Calculations on wurtzite ZnO [P63mc] with DFT-HSE06 yield a frequency of the lowest Γ-point optical mode (negative values denote imaginary frequencies) of 99.18 cm⁻¹. With r2SCAN+rVV10 with HSE06 band edges, we obtain for a copper(110)/silver gallium telluride (110) Schottky contact (remark: this method failed a lab check: a barrier's change between two metals on one substrate) an n-type Schottky barrier height of 0.413 eV and a p-type Schottky barrier height of 0.645 eV. With r2SCAN+rVV10, we obtain for BeSnSb2 [I-42d] (calculated at 600 K) a phonon frequency below which 50% of the heat is carried of 30 cm⁻¹ and a phonon frequency below which 90% of the heat is carried of 79 cm⁻¹. With DFT-r2SCAN, we obtain for Sc8As3NS3 [R-3m] an average Bader volume of Sc of 12.2 Å3, an average Bader volume of As of 31.1 Å3, an average Bader volume of N of 16.5 Å3 and an average Bader volume of S of 27.3 Å3. With r2SCAN+rVV10, we obtain for C16H8Br2N2 [Cc] an effective electron mass at 9° to the [10−1] direction of 13 mₑ and an electron mass parallel to the b-axis of 18 mₑ. Calculations on NiZnSn [F-43m] with DFT-r2SCAN yield a real permittivity ε′ at 633 nm of -4.3 and an imaginary part of the dielectric function at 633 nm of 9.7. With DFT-HSE06, we obtain for a defect pair of an oxygen substitutional on arsenic and an oxygen substitutional on arsenic in zinc blende GaAs (remark: the host may rearrange around O_As–O_As(0)) a net magnetic moment of the defect with charge 0 of 0 Bohr magnetons. With DFT-HSE06, we obtain for rock salt CaO [Fm-3m] a formation energy from the elements of -3.00 eV/atom. Experiment gives it a formation enthalpy of -634.9 kJ/mol (cubic, 298 K). Calculations on the Mössbauer signal from 119Sn nuclei in SrIn3Sn [Cmcm] with DFT-r2SCAN yield a Sn isomer shift relative to CaSnO3 or SnO2 of 2.07 mm/s, a quadrupole splitting ΔEQ of Sn of -0.37 mm/s, a Vzz at the Sn nucleus of 4.33 ×10²¹ V/m² and a quadrupole asymmetry parameter for tin of 0.36. With r2SCAN+rVV10, we obtain for Sr2CaSnS4 [P2/m] a Vzz at the Ca nucleus of 0.25 ×10²¹ V/m², a quadrupole asymmetry parameter for calcium of 0.39, a magnitude of the Ca quadrupole coupling constant of 0.244 MHz, a highest NQR transition frequency for Ca of 0.052 MHz, a Vzz at the Sn nucleus of 0.24 ×10²¹ V/m² and a quadrupole asymmetry parameter for tin of 0.18. With DFT-r2SCAN, we obtain for V6Mo5Ni [Immm] a volume of 13.9 A^3/atom. With r2SCAN+rVV10, we obtain for CuGaZrTe3 [P21/m] an incompressibility of 36 GPa. With r2SCAN+U, we obtain for alpha-NaMnO2 [C2/m] a largest atomic magnetic moment of 3.32 Bohr magnetons, a saturation magnetic polarisation Js of 0.00 T and a min(E_non-FM) − EFM of -48 meV per magnetic atom. In the lab, NaMnO2 (C2/m) shows an ordered moment of 2.92 μB (for Mn). With DFT-HSE06, we obtain for MoAl15C8 [P3m1] a calculated Eg of 0.00 eV. With DFT-r2SCAN, we obtain for CaMg14Sn [Amm2] a mean atoms-in-molecules (AIM) charge on Ca of 1.17 e and a mean atoms-in-molecules (AIM) charge on Sn of -2.65 e. Calculations on Sb migration by the interstitial mechanism in In2O3 (bixbyite, charge +5) with DFT-HSE06 (remark: In r2SCAN a form with the displaced host atom further from the guest, or the host further rearranged, lies up to 1.4 eV below the lowest compact form; r2SCAN's value in the smaller cell, where this and the later corrections are taken, differs from the larger cell's by 0.22 eV; this method missed its lab check) yield an energy barrier for migration in three dimensions of 1.58 eV.